DFT results

1. orthorhombic Cs2CuCl4 (Pnma): r2SCAN+rVV10 elastic constant (C44) 2.8 GPa, elastic constant (C55) 7.3 GPa, elastic constant (C66) 4.8 GPa
2. orthorhombic Ca3RhGa3 (Imm2): r2SCAN density 4.26 g/cm³, energy above competing phases 53 meV/atom, cohesive energy 3.47 eV/atom, states at Fermi level 0.55 per eV per atom
3. Au4CuIn (F-43m): MS-PBEl (remark: doubtful: it includes the strain energy of another functional's geometry) formation energy 0.1 eV/atom
4. olivine-type Mg2SiS4 (Pnma): r2SCAN static dielectric constant 9
5. tolovkite (IrSbS): PBEsol volume 18 Å³/atom [measured: IrSbS (Pca21): volume 18.23 Å³/atom (diffraction)]
6. tetragonal Sc5RhAg4 (P4/mmm): r2SCAN interband ε2 (3 eV) 7.9, interband ε2 (5 eV) 6.5
7. Ca4Cu3Ag3Ga2 (R-3m), 2 + 2 superlattice: PBEsol density of states within about 0.4 eV of the Fermi level 0.488 states/eV per atom
8. ScAu contact on GaN(0001): r2SCAN with HSE06 band edges (remark: this method failed its lab check) electron barrier 1.01 eV, hole barrier 2.14 eV
9. tetragonal TiNbAu (P4/nmm): PBEsol bulk modulus 167 GPa
10. tetragonal La2Ni2AlSi (P4mm): PBEsol lowest optical phonon at the zone centre (negative if imaginary) 75.24 cm⁻¹
11. orthorhombic ScNiSi3 (Cmmm): r2SCAN superconducting gap 0.12 meV, gap spread 140 %, London penetration depth 56 nm, coherence length 810 nm, Sommerfeld coefficient with phonon enhancement 4.1 mJ/(K² mol of formula units), states of both spins at Fermi level 0.24 per eV per atom
12. orthorhombic Ca2FeN2 (Pnma): r2SCAN shifted to the HSE06 gap refractive index at 589 nm (along a) 3.57, refractive index at 589 nm (along b) 2.96, refractive index at 589 nm (along c) 3.13
13. L21 NdAg2In: r2SCAN electrons per atom (filled shells, In 5p) 2.6, band centre from the Fermi level (filled shells, In 5p) -2.10 eV
14. Ni7Ir (Fm-3m): r2SCAN mean Bader charge (Ni) 0.09 e, mean Bader charge (Ir) -0.61 e
15. monoclinic Pb2CdTeO6 (C2/c): r2SCAN bulk modulus 113 GPa
16. rhombohedral CaSnF6(01-12)/orthorhombic LiC(112) interface: r2SCAN+rVV10 work of separation 0.88 J/m², shortest distance across 1.79 Å, interface dipole 0.54 eV